Simulation summary

| formula | space group | system | theory | remark | result | experiment |
|---|---|---|---|---|---|---|
| SiC(110) (F-43m) contacted by SiTe2(0001) (P-3m1) | - | - | r2SCAN+rVV10 with HSE06 band edges | this method failed a lab check: a barrier's change between two metals on one substrate | n-type barrier height 0.678 eV; p-type barrier height 1.55 eV | - |
| gadolinium aluminate perovskite | Pnma | - | PBEsol, at 300 K with vibrations, on the crystal relaxed again in that | - | mean atomic volume 10.4 A^3/atom | volume 10.38 Å³/atom (295 K, diffraction) |
| KCoN | P21/c | - | r2SCAN | - | mean atomic volume 18.4 A^3/atom | - |
| InGaB2N4 | I-42m | at a pressure of 3 GPa | PBEsol | - | frequency of the lowest Γ-point optical mode (negative values denote imaginary frequencies) 207.4 cm^-1; lattice thermal conductivity (κ_xx + κ_yy + κ_zz)/3 at 300 K 43.22 W/(m·K); lattice contribution to the thermal conductivity normal to the c axis at 300 K 43.04 W/(m·K); κ_L along the c axis at 300 K 43.58 W/(m·K); mean κ_lat of the monoisotopic crystal at T = 300 K 44.12 W/(m·K) | - |
| MgCdTe2 | I-42d | tellurium vacancy (VTe) | r2SCAN+rVV10 with HSE06 band edges | further charges may be stable | zero-phonon energy for hole capture at a centre of charge +1 1.55 eV; average phonon energy for hole capture in charge state +1 10 meV; classical barrier for nonradiative hole capture in charge state +1 0.06 eV | - |
| K3Mn2SnBr9 | P-3m1 | - | r2SCAN+U+rVV10 | - | shortest Mn–Br bond length 2.63 angstrom; shortest Sn–Br bond length 2.88 angstrom; shortest K–Br bond length 3.58 angstrom | - |
| Ba2Cu3P4 | Ibam | - | HSE06+SOC | - | intrinsic a-axis conductivity per unit relaxation time (σ_a/τ) at T = 300 K 250 ×10¹⁸ per Ω m s; intrinsic a-axis conductivity per unit relaxation time (σ_a/τ) at T = 600 K 240 ×10¹⁸ per Ω m s; intrinsic a-axis conductivity per unit relaxation time (σ_a/τ) at T = 900 K 230 ×10¹⁸ per Ω m s; undoped electrical conductivity over relaxation time along the b axis at 300 K 120 ×10¹⁸ per Ω m s; undoped electrical conductivity over relaxation time along the b axis at 600 K 120 ×10¹⁸ per Ω m s; undoped electrical conductivity over relaxation time along the b axis at 900 K 120 ×10¹⁸ per Ω m s | - |
| MgTi2Co2 | P4/mbm | - | r2SCAN | - | Ti quadrupolar coupling magnitude 20.1 MHz; Ti NQR frequency ν_NQR (highest line) 4.27 MHz; EFG V_zz (Co) 2.42 ×10²¹ V/m²; cobalt electric field gradient (EFG) asymmetry parameter 0.70; Co quadrupolar coupling magnitude 24.6 MHz; Co NQR frequency ν_NQR (highest line) 5.00 MHz | - |
| AgV2AsO8 | P-3m1 | - | r2SCAN | - | ab-plane hole mass 16 m0; hole eff. mass (c direction) 3.6 m0 | - |
| NiAsS4 | C2/m | - | r2SCAN+rVV10 | - | mean distance d_avg of the 6 nearest atoms from the Ni site 2.281 angstrom | - |
| CsFeBP2O8(OH) | P21/c | - | HSE06 | - | calculated E_g (direct) 4.17 eV | - |
| MgRh2ZnGa2 | P-3m1 | - | r2SCAN | - | intensity reflection coefficient at 450 nm 43 %; intensity reflection coefficient at 550 nm 49 %; intensity reflection coefficient at 633 nm 48 %; intensity reflection coefficient at 650 nm 49 % | - |